crystal & symmetry & system & functional & remark & result & experiment \\
\hline
NaInAl$_2$Br$_8$ & P$\bar{3}$m1 & - & r²SCAN+rVV10 & - & m$_h$* (ab plane) 3.2 m_e; m$_h$* (∥ c) 1.5 m_e & - \\
Ba$_7$Ru$_4$O$_{15}$Cl$_2$ & R$\bar{3}$m & - & r2SCAN & - & electric field gradient V$_{zz}$ at Cl -0.40 ×10²¹ V/m²; EFG asymmetry parameter η at the Cl site 0.00; absolute value of the nuclear quadrupole coupling constant of chlorine 0.797 MHz; position of the highest-frequency peak in the chlorine NQR spectrum 0.398 MHz & - \\
HfPdPt & I4mm & - & r2SCAN & - & bare conduction-electron plasma energy E$_p$ 4.56 eV; smallest eigenvalue of the unscreened plasma frequency tensor 3.95 eV; lowest volume plasmon energy E$_p$ 10.78 eV; absorptance averaged over the solar spectrum in the opaque limit 51 %; luminous transmittance of a 10 nm thick film 39 %; hyperbolic window width 0.00 eV & - \\
amorphous Sb$_{0.43}$Se$_{0.28}$Si$_{0.19}$Te$_{0.1}$ & - & - & r²SCAN+rVV10 & a learned potential made the glass & harmonic specific heat at 100 K 0.187 J/(g K); harmonic specific heat at 150 K 0.218 J/(g K); harmonic specific heat at 200 K 0.236 J/(g K); harmonic specific heat at 250 K 0.246 J/(g K); harmonic specific heat at 300 K 0.252 J/(g K); harmonic specific heat at 400 K 0.259 J/(g K) & - \\
zinc-blende CdSe & F-43m & - & r2SCAN & - & atomic volume 28.8 Å³ per atom & CdSe (P63mc): volume = 28.05 Å³/atom (diffraction) \\
CuAu(101)/valentinite-type Sb$_2$O$_3$(100) interface & - & - & r²SCAN+rVV10 with HSE06 band edges & - & n-type Schottky barrier 1.30 eV & - \\
CsNpBr6 & R-3m & - & r²SCAN+U & - & energy above the convex hull 68 meV atom⁻¹; mass per unit volume 4.50 g cm⁻³ & - \\
KTP-type TlTiO(PO$_4$) & - & - & B3LYP & - & theoretical energy band gap 4.49 eV & - \\
3C-SiC(100) covered by LaTe & - & - & r²SCAN with HSE06 band edges & this method failed its lab check & n-type Schottky barrier 0.87 eV; p-type Schottky barrier 1.35 eV & - \\
K$_2$Pb$_2$O$_3$ & I2$_1$3 & - & r²SCAN+rVV10 & - & atomic volume 20.8 Å³ per atom & volume = 21.31 Å³/atom (diffraction) \\
C12H8N2O6S & Pmn21 & - & r²SCAN + spin-orbit coupling & - & valence-band spin-splitting energy 0.00 meV; conduction band spin-splitting energy 0.00 meV & - \\
AgZn$_4$Ga$_5$ & C2/m & - & r2SCAN & - & atomic volume 16.7 Å³ per atom & - \\
Ni$_7$AgCuSn$_3$ & Imm2 & - & HISS & - & near-Fermi-level density of states (DOS, window half-width ≈ 0.4 eV) 0.369 states/eV per atom & - \\
B20 CoSi & - & - & r²SCAN + spin-orbit coupling & The undoped crystal's own electrons and holes change the coefficient by 10 μV/K or more up to 10²¹ per cm³ at 300 K, up to 10²¹ at 600 K and up to 10²¹ at 900 K, and the second set's often at heavier doping and lower temperature too. Those values, of which some even have their sign reversed, hang on the overlap, and on giving electrons and holes the same relaxation time. HSE06 gives these bands no gap & number density of carriers of each sign without doping at 300 K 3.2e+20 cm⁻³; number density of carriers of each sign without doping at 600 K 5.6e+20 cm⁻³; number density of carriers of each sign without doping at 900 K 9.2e+20 cm⁻³ & - \\
NiPtZn2 & P4/mmm & - & r2SCAN & - & absolute value of the nuclear quadrupole coupling constant of zinc 8.88 MHz; position of the highest-frequency peak in the zinc NQR spectrum 2.50 MHz & - \\
MnPd$_5$Cu$_2$ & I4/mmm & - & r2SCAN & - & Mn-3d N(E$_F$) per eV per Mn atom 0.11; Pd-4d N(E$_F$) per eV per Pd atom 0.68; Cu-3d N(E$_F$) per eV per Cu atom 0.13 & - \\
ScCuSi & P2$_1$/m & - & r2SCAN & - & ε′(633 nm) 8.3; imaginary permittivity ε″ at 633 nm 21 & - \\
LiBe$_2$AlS$_4$ & I$\bar{4}$2m & - & r2SCAN & - & nearest-neighbour bond length d(Be–S) 2.15 Å; nearest-neighbour bond length d(Al–S) 2.25 Å; nearest-neighbour bond length d(Li–S) 2.32 Å & - \\
CuNiTe & F$\bar{4}$3m & - & r2SCAN & - & bulk modulus K 114 GPa & - \\
TaO$_2$ & I4$_1$/a & +1.5% shear strain between [110] and [001] & HSE06 & - & minimum optical phonon frequency ω$_{min}$ at the Γ point (imaginary modes negative) 57.04 1/cm & - \\
Ta$_5$Nb$_4$Pd$_2$ & C2/m & - & r2SCAN & - & nearest-neighbour bond length d(Ta–Pd) 2.74 Å; nearest-neighbour bond length d(Ta–Nb) 2.80 Å; closest Ta–Ta contact distance 2.81 Å & - \\
Y$_4$Si$_2$O$_7$S$_3$ & I4$_1$/amd & - & r2SCAN & - & VB1–VB2 splitting 0.00 eV & - \\
moganite (SiO$_2$) & C2/c & C$_\text{O}$ defect, site 8f at 0.21 0.43 0.69 & r²SCAN with HSE06 band edges & further charges may be stable & E$_{ZPL}$ (hole capture, initial charge -1) 5.03 eV; lattice relaxation energy for hole capture by the -1 charge state 1.21 eV; mean phonon energy E$_{ph}$ for capture of a hole by the -1 charge state 87 meV; Huang–Rhys factor S (lower bound, hole capture, q = -1) 13.9; classical hole capture barrier (q = -1) 3.04 eV; E$_{em}$ (radiative h⁺ capture, initial charge -1) 3.83 eV & - \\
Zr$_6$PdSe$_2$ & P$\bar{6}$2m & at 5 GPa & r2SCAN & - & lattice parameter a 7.435 Å; unit-cell parameter c 3.649 Å; mass per unit volume 7.716 g cm⁻³; average nearest-neighbor distance ⟨d$_{NN}$⟩ 2.759 Å; smallest first-neighbour distance of palladium 2.642 Å; first-shell Pd bond distance (max.) 2.642 Å & - \\